First-principles data

* GeSSe (P3m1), -0.5% uniaxial strain along [0001]: PBE+D3(BJ) volume 20.7 Å³ per atom
* InScN2 (P-4m2), on the lattice of InGaN2: PET-OMat-S (machine-learned potential) lowest optical phonon at the zone centre (negative if imaginary) 136.9 cm⁻¹
* orthorhombic CaYAlO4 (Cmcm): r2SCAN meta-GGA net moment 0.00 μB per atom
* rhombohedral K2Cd(TeO3)2 (R-3m): r2SCAN meta-GGA net moment 0.00 μB per atom
* T2-MgAl2C2 (P-3m1): DFT (PBEsol) lowest optical phonon at the zone centre (negative if imaginary) 220.7 cm⁻¹, mean lattice thermal conductivity at 300 K 18.00 W/(m K), lattice thermal conductivity across the c axis at 300 K 19.99 W/(m K), lattice thermal conductivity along the c axis at 300 K 14.01 W/(m K), mean lattice thermal conductivity at 300 K with a single isotope of each element 18.47 W/(m K)
* rhombohedral Na2NiF6 (R-3), temperature: 300: PET-OMat, anharmonic (SCPH) (on a structure that the potential relaxed and DFT didn't) lowest static frequency in the superlattice at 300 K by SCPH in a learned potential -31 cm⁻¹, static frequency of the softest mode that doubles the cell at 300 K by SCPH in a learned potential -31 cm⁻¹, anharmonicity σ at 300 K by SCPH in a learned potential 0.32
* rhombohedral CaZn3O4 (R3m), -1.2% uniaxial strain along [11-20]: rigid-ion Morse (force field) energy relative to the unstrained cell -7.660 meV/atom, uniaxial stress, positive in tension 0.775 GPa
* LiBe3O3F (R-3m): r2SCAN meta-GGA energy of formation -2.98 eV per atom
* monoclinic KAu(SO4)2 (C2/c): r2SCAN+rVV10 largest Brillouin figure n⁷p²/ρv 375.7 10⁻⁹ m² s/kg, change of the mean refractive index with pressure 17.99 10⁻³ per GPa, largest stress-optic coefficient 19.39 per TPa, largest acousto-optic figure of merit for longitudinal sound 21.3 10⁻¹⁵ s³/kg
* Ti2AsSe2 (R-3m): r2SCAN+rVV10 density 5.43 g/cm³, cohesive energy 4.85 eV/atom, states at Fermi level 0.497 per eV per atom
* orthorhombic NaAuPb (Imm2): r2SCAN meta-GGA energy of formation -0.30 eV per atom
* Ca2Pb (Pnma): r2SCAN meta-GGA volume 32.6 Å³ per atom
* trigonal Ca3Si8P8Cl6 (P312): r2SCAN+rVV10 computed least direct gap 1.59 eV
* tetragonal B2AsSb (P-4m2), +3.6% biaxial strain in the (001) plane, other dimensions held: PBE+D4 lowest optical phonon at the zone centre (negative if imaginary) 154.4 cm⁻¹
* trigonal Ag2CoCrO4 (P-3m1): r2SCAN meta-GGA net moment 0.00 μB per atom
* hcp Zn, +1.5% biaxial strain in the (11-20) plane: DFT (PBEsol) electron-phonon coupling constant λ 0.568, electrons' mean free path at 300 K 13.11 nm [experimental value: unstrained Zn (hcp, P63/mmc): electron–phonon coupling constant = 0.38]
* cubic Ca3NSb (Pm-3m), +3.6% uniaxial strain along [001]: DFT (PBEsol) volume 22.7 Å³ per atom [experimental value: unstrained Ca3NSb (Pm-3m): volume = 22.87 Å³/atom (diffraction)]
* cubic LaRhSi (P2_13): isotropic Eliashberg theory in PBEsol superconducting temperature by isotropic Eliashberg theory 0.0 K [experimental value: superconducting temperature = 4.35 K (cubic)]
* beta-GaS (P63/mmc): a calculation of effective masses (r2SCAN on HSE06's structure, without spin-orbit coupling) hole mass in the lightest direction 0.44 mₑ, hole mass in the heaviest direction 4.05 mₑ, holes' distance to the next band at their edge 0.52 eV, electrons' least distance to the next band, among the states near their edge 0.00 eV, holes' least distance to the next band, among the states near their edge 0.27 eV
* B1 PbSe, -2% uniaxial strain along [001]: PET-MAD-S 1.6 (machine-learned potential) energy relative to the unstrained cell 4.455 meV/atom, uniaxial stress, positive in tension -2.474 GPa
* monoclinic Tl4SrV2O8 (P2_1): r2SCAN+rVV10 density 6.79 g/cm³, energy above competing phases 36 meV/atom, cohesive energy 5.02 eV/atom
* tetragonal Mo2RhAl5 (P4/mmm): DFT (PBEsol) lowest optical phonon at the zone centre (negative if imaginary) 92.99 cm⁻¹, resistivity from phonons at 300 K (in the basal plane) 61.31 μΩ cm, resistivity from phonons at 300 K (along c) 81.59 μΩ cm, electron-phonon coupling constant λ 0.697, electrons' mean free path at 300 K 2.395 nm
* monoclinic Rb2GaCl7 (P2_1/m): HSE06 hybrid DFT electronic permittivity 2.45, lowest optical vibration at Γ -18 cm⁻¹, highest vibration at Γ, with the longitudinal shift 408 cm⁻¹
* wolframite-type InNbO4: r2SCAN+rVV10 net moment 0.00 μB per atom